compound	space group	case	functional	remark	result	lab value
AgCd2GaS4	Cm	(31-1) surface	r²SCAN	-	E_surf 0.38 J m⁻²	-
CsMoN3O11	No. 5	-	r²SCAN	-	elastic constant C46 -0.1 GPa	-
Cu10Hg3S20Sn5Zn2	No. 5	As(i)	r²SCAN, against HSE06's band edges	-	depth of the donor charge transition level from the CBM 0.19 eV; acceptor ionization energy ΔEA from the valence band edge 0.85 eV; depth of the defect's deepest level from the nearer band edge 0.19 eV	-
Y2ZrAlN	P4/mmm	-	r²SCAN	-	interband imaginary permittivity ε″ at 3 eV 14; interband imaginary permittivity ε″ at 5 eV 5.8	-
LaNa4Np3Se8	No. 166	-	r²SCAN+rVV10	-	cell volume per atom 27.0 Å^3/atom	-
Mo4O15Y2	No. 14	-	revPBE	-	unit-cell edge length a 7.284 Å; unit cell dimension b 9.726 Å; cell parameter along the c axis 10.812 Å; unit-cell angle β 103.90 deg	a = 6.811, b = 9.583, c = 10.512 Å (monoclinic, single crystal, 293 K, single-crystal X-ray diffraction, on the paper's own axes)
V4Ru5Pd	P4/mmm	-	r²SCAN	-	density of electronic states at εF 0.81 per eV per atom	-
BNa3S3 (001) surface	No. 15	terminated by half a plane of Na over BS3, from the bulk band edges	HSE	-	surface electron affinity (EA) 0.83 eV	-
MnPTa	No. 62	-	r²SCAN	-	largest site-resolved magnetic moment 2.31 μB; magnetization 0.00 T; Fermi-level spin polarization magnitude 0.00 %; energy advantage of parallel spin alignment over the best alternative arrangement -114 meV per magnetic atom	-
Cl6Cs2KNp	No. 166	-	r²SCAN+U	-	ΔE_hull 22 meV per atom; mass density 3.37 g/cm^3	-
R3m NiS(11-20)/Fm-3m Li2Te(111)	-	-	r²SCAN+rVV10 with HSE06 band edges	this method failed a lab check: a barrier's change between two metals on one substrate	n-type barrier height 2.71 eV; p-type barrier height 0.208 eV	-
M-type O4TaY	-	Ta(i)	HSE	further charges may be stable	(+3/+5) CTL above the VBM 3.03 eV; (+3/+5) CTL below the CBM 2.68 eV; (+1/+3) CTL above the VBM 3.66 eV; (+1/+3) CTL below the CBM 2.05 eV; (0/+1) CTL above the VBM 4.45 eV; (0/+1) CTL below the CBM 1.27 eV	-
Bi2MgO6Pd	No. 14	-	r²SCAN	-	valence-band separation Ev1 − Ev2 0.00 eV	-
Cu2La3Si4Zn2	No. 71	-	r²SCAN	-	bulk modulus of elasticity 90.2 GPa	-
ScMn5	P6/mmm	on the lattice of ScCo5	DFT-LDA	-	DOS near EF (about ±0.2 eV) 1.683 states/eV per atom; maximum local spin moment 0.000 μB	-
HfO3Sn	No. 62	-	r²SCAN	-	formation enthalpy -2.62 eV atom⁻¹	-
K3LuO8P2	No. 147	-	r²SCAN	-	ΔE_hull 0.0 meV per atom; E_coh per atom 5.40 eV atom⁻¹; mass density 3.90 g/cm^3	-
C2/m TiO(001)/Fm-3m Cu(100) stack	-	-	r²SCAN+rVV10	-	separation work 2.28 J m⁻²; shortest nearest-neighbor distance across the interface 2.07 Å; work function difference (TiO minus Cu) -1.74 eV	-
R-3 MgTiO3(01-12) on Cmcm Ta3N5(110)	-	-	r²SCAN+rVV10 with HSE06 band edges	-	valence band offset of MgTiO3 with respect to Ta3N5 -2.01 eV; conduction band offset of MgTiO3 with respect to Ta3N5 1.02 eV	-
Cs2Ag2MnCl6	C2/m	-	r²SCAN+U+rVV10	-	electron DOS effective mass 0.43 m0; Nc at room temperature 7e+18 per cm³; gap to the next-higher conduction band in the same spin channel 0.92 eV; effective mass of holes 3.9 m0; density-of-states mass md* for holes 5.2 m0; effective valence band density of states (300 K) 3e+20 per cm³	-
In5LaRh (101) surface	No. 123	terminated by half a plane of La over In	r²SCAN	-	work function Φ 3.17 eV	-
Eu3O6Re	No. 14	-	r²SCAN	-	Fermi-level density of states g(EF) in the presence of SOC 0.95 per eV per atom	-
Al2Co2IrPtTi2	No. 115	-	r²SCAN	-	Fermi-level density of states g(EF) in the presence of SOC 0.34 per eV per atom; spin-orbit-corrected cohesive energy E_coh 5.55 eV atom⁻¹	-
epsilon-GaTe	-	-	r²SCAN+rVV10	-	formation enthalpy -0.41 eV atom⁻¹	GaTe (C2/m): formation enthalpy = -78 kJ/mol, or -0.40421 eV/atom (298 K, calorimetry)
AlIn2Se6Sn	No. 15	-	r²SCAN+rVV10	-	cell volume per atom 27.3 Å^3/atom	-
Li2PbMgO4	Pmn21	-	r²SCAN	-	mass density 5.23 g/cm^3; ΔE vs. competing phases 47 meV per atom; E_coh per atom 4.25 eV atom⁻¹	-
Bi3Ca2In4	No. 12	-	r²SCAN+rVV10	-	Fermi-level density of states g(EF) in the presence of SOC 0.47 per eV per atom	-
PdGe on Si(111)	-	-	r²SCAN	-	specific interface energy γi 0.36 J m⁻²	-
SeSnSr2Te3	No. 40	-	MACE-MPA-0 (machine-learned potential)	-	formation enthalpy -1.12 eV atom⁻¹	-
Bi2In5	No. 12	-	r²SCAN+rVV10	-	unscreened Drude plasma energy 5.94 eV; minimum Drude plasma frequency over polarization directions 4.81 eV; lowest plasmon frequency 11.59 eV; −ε′/ε″ (633 nm) 0.73; solar absorptivity of the opaque material 23 %; light transmittance τv of a 10 nm layer 13 %	-
MgMoO6Te	No. 18	-	r²SCAN and r²SCAN+rVV10	-	total (electronic + ionic) dielectric constant 14.4	-
GeIrSn2Sr	No. 107	-	r²SCAN	-	N_4d(EF) of Sr in states/(eV·Sr atom) 0.26; N_5d(EF) of Ir in states/(eV·Ir atom) 0.40; N_5s(EF) of Sn in states/(eV·Sn atom) 0.068; N_5p(EF) of Sn in states/(eV·Sn atom) 0.28; N_4s(EF) of Ge in states/(eV·Ge atom) 0.037; N_4p(EF) of Ge in states/(eV·Ge atom) 0.40	-